DFT results

Formula  Space group  System  Method  Remark  Result  measured
Ca4La2AlInO2  I4/mmm  -  DFT (LDA)  -  formation energy -1.5 eV/atom  -
ScHf2Fe4Si4  C2/m  -  DFT (r2SCAN)  -  ρλ figure of merit along the worst transport axis 110 ×10⁻¹⁶ Ω m²  -
HfCl4  P2/c  -  r²SCAN+rVV10  -  mean Bader charge on hafnium atoms 2.46 e; mean Bader charge on chlorine atoms -0.61 e  -
Ni0.375Cu0.625WO4  P2/c  disordered solid solution  r²SCAN+U  -  site-averaged size of the atomic-sphere spin moment on copper 0.69 Bohr magnetons; site-averaged size of the atomic-sphere spin moment on nickel 1.70 Bohr magnetons  -
Ruddlesden–Popper Sr3Ru2O7  I4/mmm  -  DFT (r2SCAN)  -  per-atom electron population of the occupied Ru(4d) states 5.9; occupied Ru 4d band center relative to the Fermi level -4.35 eV; per-atom electron population of the occupied O(2p) states 5.1; occupied O 2p band center relative to the Fermi level -4.41 eV  -
La6CoRh2Pd  R3  -  DFT (r2SCAN)  -  reflectivity for light of wavelength 450 nm 50 %; reflectivity for light of wavelength 550 nm 51 %; reflectivity for light of wavelength 633 nm 52 %; reflectivity for light of wavelength 650 nm 53 %  -
Ag3PdF8  C222  -  hybrid DFT (HSE06)  -  computed electronic band gap 0.0 eV  -
Cu2ZnSiTeSe3  Cm  holes  r²SCAN with spin–orbit coupling  The undoped crystal's own electrons and holes change the coefficient by 10 μV/K or more up to 10¹⁸ per cm³ at 600 K and up to 10¹⁹ at 900 K, and the second set's often at heavier doping and lower temperature too. Those values, of which some even have their sign reversed, hang on the gap, and on giving electrons and holes the same relaxation time. r2SCAN usually makes a gap too narrow. HSE06 gives these bands a gap of 1.27 eV  300 K Seebeck coefficient when doped to 1e+18 carriers per cubic centimeter 451 μV K⁻¹; 300 K Seebeck coefficient when doped to 1e+19 carriers per cubic centimeter 262 μV K⁻¹; 300 K Seebeck coefficient when doped to 1e+20 carriers per cubic centimeter 121 μV K⁻¹; 300 K Seebeck coefficient when doped to 1e+21 carriers per cubic centimeter 73 μV K⁻¹  -
amorphous 43.6In2O3-49.6SnO2-6.8Ga2O3 (mol%)  -  -  r²SCAN+rVV10  a learned potential made the glass  mass density ρ_m 6.67 g/cm³  -
MnInAl2  I4/mcm  -  DFT (r2SCAN)  -  formation energy 0.1 eV/atom  -
SiTe  Cmc21  uniaxially strained by -0.75% along [001]  DFT (LDA)  doubtful: the gap is so narrow that the bands may be inverted  electron effective mass m* 0.19 m_0  -
CsMnO6At  P312  neutral point defect Cs_i, cell size N_atoms = 27  DFT-PBEsol  -  net spin magnetization integrated over the cell 8 Bohr magnetons; largest on-site spin moment 2.383 Bohr magnetons  -
β-CdTeO3  Pnma  -  vdW-DF2  -  volume 17 Å³/atom  volume 14.95 Å³/atom (293 K, diffraction)
spinel CdIn2O4  Fd-3m  -  hybrid DFT (HSE06)  -  computed electronic band gap 2.5 eV  -
Ba2YbCmO6  Fm-3m  -  hybrid DFT (HSE06)  -  computed lowest direct bandgap 0.75 eV  -
SrGe2P2  R-3m  temperature: 300 K  r²SCAN+rVV10  -  median mean free path (MFP) of heat-conducting phonons 27 nm; median phonon group velocity (heat-carrying modes) 2.3 km/s; median τ of heat-carrying phonons 11 ps  -
Ti3CoAl3Si2  P-62m  -  DFT (r2SCAN)  -  magnetization M 0.3 μ_B/atom  -
CdAs  Pbca  temperature: 300, bands: hse06, carriers: holes, doping: 19  phonons at Γ and the response to a field (r²SCAN+rVV10)  -  static dielectric constant used in AMSET 27.5; polar phonon effective energy ħω_eff 13 meV  -
NaSrMnBr5  C2/c  -  r²SCAN+U+rVV10  -  energy above the hull (EAH) 101 meV atom⁻¹; crystallographic density D_x 3.41 g/cm³  -
Ti2InC  P63/mmc  -  r²SCAN with spin–orbit coupling  The undoped crystal's own electrons and holes change the coefficient by 10 μV/K or more up to 10²¹ per cm³ at 300 K, up to 10²¹ at 600 K and up to 10²¹ at 900 K, and the second set's often at heavier doping and lower temperature too. Those values hang on the overlap, and on giving electrons and holes the same relaxation time. r2SCAN can close a real gap. HSE06 gives these bands no gap  σ_aa/τ at zero doping and T = 300 K 370 ×10¹⁸ per Ω m s; σ_aa/τ at zero doping and T = 600 K 370 ×10¹⁸ per Ω m s; σ_aa/τ at zero doping and T = 900 K 370 ×10¹⁸ per Ω m s; relaxation-time-normalized electrical conductivity of the undoped crystal parallel to the c axis at 300 K 67 ×10¹⁸ per Ω m s; relaxation-time-normalized electrical conductivity of the undoped crystal parallel to the c axis at 600 K 69 ×10¹⁸ per Ω m s; relaxation-time-normalized electrical conductivity of the undoped crystal parallel to the c axis at 900 K 71 ×10¹⁸ per Ω m s  -
a-Si88H12 (density 2.258 g/cm³)  -  -  r²SCAN+rVV10  a learned potential made the glass; this method failed its lab check; its conductivities tend to be low  κ_AF at 300 K 0.684 W m-1 K-1; thermal diffusivity coefficient at 300 K 0.400 mm²/s  -
Y4RuGe8  Pmm2  -  DFT (r2SCAN)  -  per-atom electron population of the occupied Y(4d) states 2.1; occupied Y 4d band center relative to the Fermi level -2.45 eV; per-atom electron population of the occupied Ru(4d) states 7.5; occupied Ru 4d band center relative to the Fermi level -2.57 eV; per-atom electron population of the occupied Ge(4s) states 1.4; occupied Ge 4s band center relative to the Fermi level -8.41 eV  -
HfZrNiS4  Cm  (001) biaxial strain, ε = +2%  HISS  -  computed direct band gap 1.301 eV; strain energy 7.456 meV atom⁻¹; mean in-plane stress σ_∥ (positive = tensile) 2.986 GPa  -
RbK2Al3F12  R-3m  -  r²SCAN with spin–orbit coupling  -  magnitude of the valence-band spin splitting 0.00 meV; VB spin-splitting coefficient α 0.00 eV Å; spin-orbit-induced spin splitting in the conduction band 0.00 meV; conduction-band spin-splitting constant α 0.00 eV Å  -
Ti2NbRu  P4/mmm  -  DFT (r2SCAN)  -  interband contribution to ε_2 at 3 eV 22; interband contribution to ε_2 at 5 eV 11  -
K3CuH4  Pmmn  -  DFT (r2SCAN)  elastically unstable  elastic stiffness constant C11 35.5 GPa; elastic stiffness constant C12 13.0 GPa; elastic stiffness constant C13 5.7 GPa; elastic stiffness constant C22 41.9 GPa; elastic stiffness constant C23 17.5 GPa; elastic stiffness constant C33 36.0 GPa  -
NbMoMn3P5  R3m  -  r²SCAN+rVV10  the magnetic order is undecided  maximum on-site magnetic moment 3.16 Bohr magnetons; saturation magnetisation μ_0M_s 0.00 T; absolute spin polarisation at the Fermi level 0.00 %; energy of the lowest non-ferromagnetic order relative to the ferromagnetic state -58 meV per magnetic atom  -
Rh3Pt(0001) surface  P63/mmc  thickness t = 8.8 Å  HISS  -  near-Fermi-level density of states (DOS, window half-width ≈ 0.2 eV) 0.986 states/eV per atom  -
YRhSi  Pnma  -  DFT (r2SCAN)  -  root-mean-square Fermi velocity 0.39 ×10⁶ m/s; ω_log 17 meV; Allen–Dynes root-mean-square phonon frequency ω_2 21 meV; Eliashberg function moment 2∫ω α²F(ω) dω 180 meV²; phonon energy ħω where cumulative λ(ω) reaches λ/2 16 meV; highest phonon energy ħω_max 44 meV  -
Co3Ga  I4/mmm  -  r²SCAN with spin–orbit coupling  -  spin-only magnetisation 1.26 T  -
cubic BaZrO3(110)/orthorhombic MgB7(010)  -  -  r²SCAN+rVV10 with HSE06 band edges  -  valence band offset ΔE_v (positive if lower in MgB7) -3.45 eV; conduction band offset ΔE_c (positive if lower in MgB7) -0.925 eV  -
HoPd5As  P4/mmm  -  r²SCAN with the coupling to phonons  -  linear specific heat coefficient γ_el (r2SCAN, incl. any SOC correction) 5.16 mJ/(mol K²)  -